Reported measurements

Experiment gives LuRu2 (MgZn2 type (C14), P63/mmc, Z = 4) a conventional cell volume of 205.5 Å³.
Experiment gives MgO (fcc, Fm-3m, 8 atoms per cell) a conventional cell volume of 74.09 Å³.
Experiment gives C12H3BO12Ru4 (Cm, Z = 2, diffraction) a conventional cell volume of 977.3 Å³.
Experiment gives Pt3Ti (L1_2, Pm-3m, 4 atoms per cell, 298 K) a conventional cell volume of 59.23 Å³.